1T-platinum ditelluride; revTPSS; theoretical band-gap energy 0.0 eV; vs experiment: PtTe2 (layered 1T, P-3m1): band gap 0.5 eV (monolayer, scanning tunneling spectroscopy)
Sr$_2$UO$_5$ (strontium uranium oxide) in P2$_1$/c, monoclinic; DFT-r2SCAN; net magnetization 0.0 μB/atom
InGa2AlAs4 in I-42m; PET-OMat-S (machine-learned potential); ΔE$_f$ -0.3 eV atom⁻¹
wurtzite ZnO in P63mc, -1% biaxial strain in the (0001) plane; Tersoff (force field); strain energy per atom 1.645 meV per atom; ⟨σ$_∥$⟩ (tension positive) -2.258 GPa
ZnTe in F-43m; PBE+U; directionally averaged hole effective mass (harmonic mean) 0.205 m_e; vs experiment: hole mass 0.68 m_e
K2PdBr6 in Fm-3m; r²SCAN with spin-orbit coupling; spin splitting at the bottom of the conduction band with the r2SCAN meta-GGA 0.000 meV; r²SCAN spin-splitting energy ΔE at the VBM 0.000 meV; split-off energy Δ$_0$ at the VBM in r²SCAN 0.281 eV; linear spin-splitting coefficient at the conduction band minimum (r2SCAN) 0.00 eV Å; linear-in-k spin-splitting parameter of the valence band edge from r²SCAN 0.00 eV Å
Ru2AlSi in P4/mmm; DFT-PBEsol; transverse sound velocity v$_t$ of the polycrystalline aggregate 4.016 km s⁻¹; elastic Debye temperature θ$_D$ 572.0 K
TaReCoGe (tantalum rhenium cobalt germanide) in F$\bar{4}$3m, cubic; DFT-r2SCAN; modulus of rigidity 61 GPa; Young's modulus (Y) 168 GPa
Sc$_2$InAlN$_4$ (scandium indium aluminum nitride) in Cmmm, orthorhombic; DFT-PBEsol (remark: without LO-TO splitting); ω$_{max}$(Γ) 656 cm^-1
ScTi$_2$B$_6$ (scandium titanium boride) in P6/mmm, hexagonal; r²SCAN, quasi-harmonic to first order; r²SCAN orientation-averaged coefficient of linear thermal expansion at 300 K 5.3 10⁻⁶/K; mean linear CTE (300–1000 K, r2SCAN) 7.4 10⁻⁶/K; r2SCAN Grüneisen parameter γ at 300 K 1.30
Lu$_3$In$_3$SiF$_{22}$ in R$\bar{3}$, rhombohedral; DFT-r2SCAN; net magnetization 0.0 μB/atom
Ga4AlP5 in I-4m2; DFT-r2SCAN; lowest zone-centre optic mode frequency (negative when imaginary) 81.32 cm^-1; ε$_∞$ (isotropic average) 8.922; directionally averaged long-wavelength refractive index 2.987
rock-salt tantalum carbide in Fm$\bar{3}$m, cubic; isotropic Eliashberg theory in r²SCAN; isotropic Eliashberg T$_c$ 11.4 K; vs experiment: superconducting temperature 10.35 K (B1 (NaCl))
HfNi₂Sb₂Sr in R3m, neutral nickel-on-hafnium antisite defect (NiHf), pure-element reservoirs, 24-atom supercell; DFT-PBEsol; formation enthalpy 2.8 eV
iron(II,III) oxide in C2/m, monoclinic; DFT-HSE06; ΔE$_f$ -1.7 eV atom⁻¹; vs experiment: Fe3O4 (Fd-3m): formation enthalpy -1118.4 kJ/mol
Hf3Ir2Si3 in Cmcm; DFT-PBE; ΔE$_f$ -1.0 eV atom⁻¹